We ran r²SCAN+rVV10 on Ba1 Ca1 Fe1 Se6 Sr1 (F$\bar{4}$3m, No. 216) and found that its net magnetic moment μ is 0.4 μB per atom.
We ran r²SCAN on URuIr2 (P4/mmm) and found that its net magnetic moment μ is 0.0 μB per atom.
We ran r²SCANh on Rh3 Th7 (P6$_{3}$mc, No. 186) and found that its net magnetic moment μ is 0.0 μB per atom.
When Co1 Ge1 Mn1 (I4mm, No. 107) is calculated with WC, the net magnetic moment μ is 1.0 μB per atom. In experiments on Co1 Ge1 Mn1 (Pnma), the saturation moment per atom is 1.29 μB (polycrystal, 2 K, magnetometry to 7 T).
We ran r²SCAN on Br1 Gd1 Mo1 O4 (P$\bar{1}$, No. 2) and found that its net magnetic moment μ is 0.0 μB per atom.
When Li1 Mn3 O8 Y1 (Cm, No. 8) is calculated with r²SCAN+U (remark: the magnetic order is undecided), the net magnetic moment μ is 0.7 μB per atom.
We ran r²SCAN on Cr1 Os2 Rh2 (R$\bar{3}$m, No. 166) and found that its net magnetic moment μ is 0.0 μB per atom.
We ran MS1 on L10 CoNi (initial space group P4/mmm) and found that its net magnetic moment μ is 1.2 μB per atom. As measured, Co0.5Ni0.5 (alloy, fcc, Fm-3m) has a saturation moment per atom of 1.173 μB (298 K).
When CrIr3 (Pm-3m) (-0.75% biaxial strain in the (110) plane) is calculated with v2-sregTM, the net magnetic moment μ is 0.3 μB per atom.
We ran r²SCAN+rVV10 on ytterbium oxide bromide (P4/nmm, No. 129) and found that its net magnetic moment μ is 0.3 μB per atom.
We ran r²SCAN on Ce2 N1 O1 Te1 (I$\bar{4}$m2, No. 119) and found that its net magnetic moment μ is 0.0 μB per atom.
When K2 Mn1 O8 Sn3 (R3m, No. 160) is calculated with HSE06, the net magnetic moment μ is 0.0 μB per atom.
When Ba6 P1 Se4 (Cmcm, No. 63) is calculated with r²SCAN+rVV10, the net magnetic moment μ is 0.1 μB per atom.
We ran r²SCANh on SrCaLaBiO6 (Pc) and found that its net magnetic moment μ is 0.0 μB per atom.
When osmium oxypentafluoride (Pnma, No. 62) is calculated with r²SCAN+rVV10, the net magnetic moment μ is 0.1 μB per atom.
We ran r²SCAN+rVV10 on Ba5Sb3O (I4/mcm) and found that its net magnetic moment μ is 0.0 μB per atom.